[r²SCAN] Sc5AsS4 [No. 71], (001) facet, top layer half a layer of ScS, then ScAs: work function = 2.78 eV
[HSE06+D3] Sb2Se2Te [R-3m]: volume = 28.7 Å³/atom; vs experiment: Sb2Se2Te (R3m): volume 28.79 Å³/atom (diffraction)
[r2SCAN + SOC] cesium chlorate (CsClO3) [No. 160], electrons as charge carriers: Seebeck coefficient at 300 K (doping 1e+18 per cm³) = -598 μV/K, Seebeck coefficient at 300 K (doping 1e+19 per cm³) = -401 μV/K, Seebeck coefficient at 300 K (doping 1e+20 per cm³) = -217 μV/K, Seebeck coefficient at 300 K (doping 1e+21 per cm³) = -77 μV/K
[r²SCAN] Sc8O3N5 [No. 166]: states at the Fermi level per eV per atom of its element (Sc 3d) = 0.41, states at the Fermi level per eV per atom of its element (O 2p) = 0.049, states at the Fermi level per eV per atom of its element (N 2p) = 0.047
[r2SCAN+U] LiYMo3O8 [No. 156]: distance to the next valence band of its spin = 0.08 eV
[r2SCAN+rVV10] ZrS2(0001) grown on WSe2(0001): work of separation = 0.277 J/m², shortest distance across = 3.50 Å, interface dipole = 0.244 eV
[r2SCAN+D4] LiCdInSe3 [Cm], +2.4% biaxial strain in the (001) plane: mean electronic relative permittivity = 5.778, long-wavelength refractive index (mean over directions) = 2.404
[HSE06+D3] BiSbSe3 [Pnma]: volume = 26.0 Å³/atom
[r²SCAN] Os4ZnGa6Si [P2], (120) surface (remark: may be polar): surface energy = 1.79 J/m2
[HSE06] cubic ZnS(110) on CuGaSe2(110): valence offset (film less substrate) = -1.32 eV
[r²SCAN] La2YIn [No. 139]: states at the Fermi level per eV per atom of its element (La 5d) = 1.33, states at the Fermi level per eV per atom of its element (La 4f) = 0.14, states at the Fermi level per eV per atom of its element (Y 4d) = 0.80, states at the Fermi level per eV per atom of its element (In 5s) = 0.013, states at the Fermi level per eV per atom of its element (In 5p) = 0.25
[r2SCAN + SOC] protoenstatite (magnesium metasilicate), p-type transport: Seebeck coefficient at 600 K (doping 1e+18 per cm³) = 760 μV/K, Seebeck coefficient at 600 K (doping 1e+19 per cm³) = 561 μV/K, Seebeck coefficient at 600 K (doping 1e+20 per cm³) = 363 μV/K, Seebeck coefficient at 600 K (doping 1e+21 per cm³) = 165 μV/K
[r²SCAN] ScCo3C [No. 221]: unscreened plasma energy of free electrons = 3.31 eV, lowest plasmon = 15.89 eV, sunlight absorbed by an opaque piece = 53 %, daylight through a 10 nm film = 23 %, mean interband ε2 from 800 to 2500 nm = 16
[r2SCAN+rVV10] zinc hydrazinecarboxylate (ZnC2O4N4H6) [No. 7]: nearest neighbours (N–H) = 1.02 Å, nearest neighbours (C–O) = 1.26 Å, nearest neighbours (Zn–O) = 2.03 Å
[r2SCAN+rVV10] C14H18N2OS [No. 2]: field gradient Vzz (O) = -15.1 ×10²¹ V/m², field gradient's asymmetry (O) = 0.09, quadrupole coupling size (O) = 9.32 MHz, highest NQR line (O) = 2.79 MHz, field gradient Vzz (S) = 20.4 ×10²¹ V/m², field gradient's asymmetry (S) = 0.76
[r²SCAN] Fe2SiP [No. 26]: electrons per atom (filled shells, Fe 3d) = 7.0, band centre from the Fermi level (filled shells, Fe 3d) = -2.34 eV, electrons per atom (filled shells, Si 3p) = 2.8, band centre from the Fermi level (filled shells, Si 3p) = -4.20 eV, electrons per atom (filled shells, P 3p) = 3.6, band centre from the Fermi level (filled shells, P 3p) = -5.02 eV
[r2SCAN+rVV10] CsDyGeI6 [No. 149]: bulk over shear modulus = 2.85, longitudinal sound speed = 1.93 km/s, transverse sound speed = 0.94 km/s, mean sound speed = 1.06 km/s, Debye temperature = 87 K, minimum lattice thermal conductivity = 0.16 W/(m K)
[r²SCAN] Ba2Cu3O4F2 [I4/mmm]: rms displacement along one axis at 298 K (Ba) = 0.108 Å, rms displacement along one axis at 298 K (Cu) = 0.097 Å, rms displacement along one axis at 298 K (O) = 0.126 Å, rms displacement along one axis at 298 K (F) = 0.147 Å
[r²SCAN] Pt12Cu3Ga [P4/mmm]: nearest neighbours (Pt–Cu) = 2.73 Å, nearest neighbours (Pt–Pt) = 2.73 Å, nearest neighbours (Pt–Ga) = 2.74 Å
[HSE06] InVSe2 [No. 187], (11-20) facet, 4.9 Å film (remark: doubtful): surface electron affinity = 4.83 eV
[r²SCAN] Sc4Ru2GaSn [R-3m], neutral Sn vacancy, 32-atom cell: largest shift of a host atom = 0.214 Å
[GGA-PBEsol] MoCoPt2 [No. 123]: net magnetic moment = 0.32 μB/atom
[r²SCAN] MgAl2TeS6 [No. 15], at 600 K: frequency below which heat is carried in 100 nm grains (50%) = 49 cm-1, frequency below which heat is carried in 100 nm grains (90%) = 214 cm-1
[HSE06] TaFeNiAl [No. 216]: calculated band gap = 0.00 eV